First-principles data

| Crystal | Symmetry | Case | Theory | Remark | Result | expt. |
|---|---|---|---|---|---|---|
| PrBi$_{2}$O$_{4}$Cl | P4/mmm, No. 123 | electrons | r2SCAN + spin-orbit coupling | - | Seebeck coefficient at 600 K (doping 1e+18 per cm³) -450 μV/K; Seebeck coefficient at 600 K (doping 1e+19 per cm³) -256 μV/K; Seebeck coefficient at 600 K (doping 1e+20 per cm³) -97 μV/K | - |
| V$_{2}$O$_{5}$ | P4$_{1}$, No. 76 | - | r2SCAN+U | - | calculated band gap 2.15 eV | V2O5 (orthorhombic alpha-V2O5, Pmmn): optical gap 2.47 eV (powder, UV-Vis absorption) |
| C$_{20}$H$_{31}$N$_{8}$O$_{11}$V$_{3}$Zn$_{2}$ | P1, No. 1 | - | r2SCAN+rVV10 | - | mean Bader charge (Zn) 1.33 e; mean Bader charge (V) 2.25 e; mean Bader charge (C) 0.44 e; mean Bader charge (O) -1.07 e; mean Bader charge (N) -1.34 e; mean Bader charge (H) 0.14 e | - |
| 6H-ZnSe | - | - | r2SCAN meta-GGA | - | elastic constant (C11) 108 GPa; elastic constant (C12) 49.0 GPa; elastic constant (C13) 37.3 GPa; elastic constant (C33) 122 GPa; elastic constant (C44) 25.6 GPa | - |
| P4mm PbTiO3(100) on Fm-3m PbTe(110) | - | - | r2SCAN+rVV10 with HSE06 band edges | - | valence offset (film less substrate) -1.68 eV; conduction offset (film less substrate) 0.796 eV | - |
| NbWS3Te | P3m1 | - | AM05+SOC | - | calculated band gap 0.00 eV | - |
| Cu2(dobdc) (C$_{8}$H$_{2}$Cu$_{2}$O$_{6}$) | - | - | r2SCAN+rVV10 | - | bulk over shear modulus 2.67; longitudinal sound speed 4.82 km/s; transverse sound speed 2.41 km/s; mean sound speed 2.70 km/s; Debye temperature 286 K; minimum lattice thermal conductivity 0.68 W/(m K) | - |
| In$_{5}$AlN$_{6}$ | Cmmm, No. 65 | - | DFT (PBEsol) | - | volume 12.0 Å³/atom | - |
| yttrium aluminium monoclinic (Y$_{4}$Al$_{2}$O$_{9}$) | - | - | r2SCAN meta-GGA | - | mean on site force constant (Y) 224 N/m; mean on site force constant (Al) 483 N/m; mean on site force constant (O) 221 N/m | - |
| VCr$_{2}$Ge | P4$_{2}$/mmc, No. 131 | - | r2SCAN meta-GGA | - | states at the Fermi level per eV per atom of its element (V 3d) 0.71; states at the Fermi level per eV per atom of its element (Cr 3d) 0.54; states at the Fermi level per eV per atom of its element (Ge 4s) 0.008; states at the Fermi level per eV per atom of its element (Ge 4p) 0.075 | - |
| α-WB | - | - | MS2 | - | isotropic shear modulus 214 GPa; isotropic Young's modulus 537 GPa; isotropic Poisson's ratio 0.257; elastic constant C11 590 GPa; elastic constant C12 261 GPa; elastic constant C13 247 GPa | WB (β, orthorhombic Bf CrB-type, Cmcm): Young's modulus 608 GPa |
| Zr$_{3}$O$_{3}$N$_{2}$ | Cm, No. 8 | C$_{N}$, site 2a at 0.09 0 0.18 | r2SCAN with HSE06 band edges | further charges may be stable | zero phonon line (electron capture at charge 0) 2.59 eV; relaxation energy (electron capture at charge 0) 0.68 eV; mean phonon energy (electron capture at charge 0) 59 meV; lower bound on the Huang Rhys factor (electron capture at charge 0) 11.6; emission peak if radiative (electron capture at charge 0) 1.91 eV | - |
| Zr$_{6}$CrAl$_{2}$ | P$\bar{6}$2m, No. 189 | - | r2SCAN meta-GGA | - | electrons per atom (filled shells, Zr 4d) 3.0; band centre from the Fermi level (filled shells, Zr 4d) -1.38 eV; electrons per atom (filled shells, Cr 3d) 5.0; band centre from the Fermi level (filled shells, Cr 3d) -1.99 eV; electrons per atom (filled shells, Al 3p) 2.4; band centre from the Fermi level (filled shells, Al 3p) -1.91 eV | - |
| Ba2Si3O8 | P21 | - | r2SCAN meta-GGA | - | energy of formation -3.20 eV/atom | Ba2Si3O8 (P21/c): formation enthalpy -1002.5 kcal/mol (298 K) |
| I-42d ZnSnAs2(110) on C2/m Y2Si2O7(010) | - | - | r2SCAN+rVV10 with HSE06 band edges | - | valence offset (film less substrate) 3.62 eV; conduction offset (film less substrate) -2.36 eV | - |
| RbAlAs$_{2}$O$_{7}$ | P$\bar{1}$, No. 2 | holes | HSE06 + spin-orbit coupling | The holes are so heavy that they may hop rather than move in bands, which the calculation assumes | Seebeck coefficient at 900 K (doping 1e+18 per cm³) 792 μV/K; Seebeck coefficient at 900 K (doping 1e+19 per cm³) 593 μV/K; Seebeck coefficient at 900 K (doping 1e+20 per cm³) 394 μV/K; Seebeck coefficient at 900 K (doping 1e+21 per cm³) 194 μV/K | - |
| Mo$_{2}$N (101)/VS$_{4}$ (11$\bar{1}$) stack | - | - | r2SCAN+rVV10 | - | shortest distance across 2.35 Å | - |
| Sr$_{3}$CaCu$_{4}$O$_{8}$ | Pmmm, No. 47 | (010) slab, Sr$_{3}$CaO$_{4}$ termination above Cu$_{4}$O$_{4}$ and, on the other side, Cu$_{4}$O$_{4}$ termination above Sr$_{3}$CaO$_{4}$ | r2SCAN meta-GGA | - | mean surface energy 1.20 J/m²; mean tensile surface stress averaged over directions 2.4 N/m | - |
| Sc$_{4}$Ru$_{2}$PdGa | R$\bar{3}$m, No. 166 | - | r2SCAN meta-GGA | - | electrons per atom (filled shells, Ga 4s) 1.2; band centre from the Fermi level (filled shells, Ga 4s) -6.92 eV; electrons per atom (filled shells, Ga 4p) 2.6; band centre from the Fermi level (filled shells, Ga 4p) -2.52 eV | - |
| amorphous strontium-titanium-oxygen (20 at.% Sr, 20 at.% Ti and 60 at.% O) | - | O$_{i}$, mean over sites | HSE06 hybrid DFT | this method failed its lab check; a learned potential made the glass | transition level above valence band (+1/0) 1.35 eV; transition level below conduction band (+1/0) 3.46 eV; transition level above valence band (0/-1) 2.51 eV; transition level below conduction band (0/-1) 2.30 eV; transition level above valence band (-1/-2) 1.51 eV; transition level below conduction band (-1/-2) 3.29 eV | - |
| Ba$_{4}$Sb$_{2}$SiSe$_{11}$ | Cmc2$_{1}$, No. 36 | - | r2SCAN+rVV10 shifted to the HSE06 gap | - | refractive index at long wavelengths 2.77; electronic permittivity 7.66; refractive index at 589 nm 3.42; birefringence at long wavelengths 0.144; birefringence at 589 nm 0.599; onset of direct absorption at 1 per μm 1.91 eV | - |
| 6H-B Ba$_{3}$NiSb$_{2}$O$_{9}$ | - | - | HSE06 hybrid DFT | - | calculated band gap 2.38 eV | - |
| Ca$_{2}$CrTaO$_{6}$ | C2/m, No. 12 | Ni$_{Cr}$, 1 in 4 | vdW-DF-C09 | not the ground state; doubtful: it includes the strain energy of another functional's geometry | substitution energy 3.24 eV | - |
| AsSe2 | C2/m | electrons | r2SCAN + spin-orbit coupling | The undoped crystal's own electrons and holes change the coefficient by 10 μV/K or more up to 10¹⁹ per cm³ at 900 K, and the second set's often at heavier doping and lower temperature too. Those values hang on the gap, and on giving electrons and holes the same relaxation time. r2SCAN usually makes a gap too narrow. HSE06 gives these bands a gap of 1.08 eV | Seebeck coefficient at 600 K (doping 1e+18 per cm³) -502 μV/K; Seebeck coefficient at 600 K (doping 1e+19 per cm³) -311 μV/K; Seebeck coefficient at 600 K (doping 1e+20 per cm³) -144 μV/K; Seebeck coefficient at 600 K (doping 1e+21 per cm³) -67 μV/K | - |
| PtGa | Pnma, No. 62 | - | r2SCAN meta-GGA | - | field gradient Vzz (Ga) 3.22 ×10²¹ V/m²; field gradient's asymmetry (Ga) 0.17; quadrupole coupling size (Ga) 13.3 MHz; highest NQR line (Ga) 6.69 MHz | - |
| La$_{2}$PdPtGe$_{4}$ | C2/m, No. 12 | 2 + 2 superlattice | MACE-MPA-0 (machine-learned potential) | - | energy of formation -0.90 eV/atom | - |
| GeSiO4 | P21/c | - | r2SCAN meta-GGA | - | volume 8.5 Å³/atom | - |
| C$_{7}$H$_{7}$BrOS | P2$_{1}$2$_{1}$2$_{1}$, No. 19 | - | r2SCAN+rVV10 | - | electron mass (along a) 3.2 m_e; electron mass (along c) 3.4 m_e; electron mass (along b) 7.7 m_e | - |
| RbKUCl$_{6}$ | P$\bar{3}$1c, No. 163 | - | r2SCAN+U | - | electrons per atom (filled shells, Rb 4p) 6.0; band centre from the valence band top (filled shells, Rb 4p) -9.73 eV; electrons per atom (filled shells, K 3p) 6.0; band centre from the valence band top (filled shells, K 3p) -12.40 eV; electrons per atom (filled shells, U 6d) 2.1; electrons per atom (filled shells, U 5f) 2.7 | - |
| Mg(BF$_{4}$)F | C2/c, No. 15 | (010) slab, 2 F termination above B, from the bulk band edges | r2SCAN meta-GGA | - | surface ionization energy 10.43 eV | - |
| CuIn2Si2N5 | C2 | - | r2SCAN meta-GGA | - | net moment 0.00 μB/atom | - |
| ordered Cd$_{0.25}$Zn$_{0.75}$O | P3m1, No. 156 | - | r2SCAN meta-GGA | - | mean electronic permittivity 5.27 | - |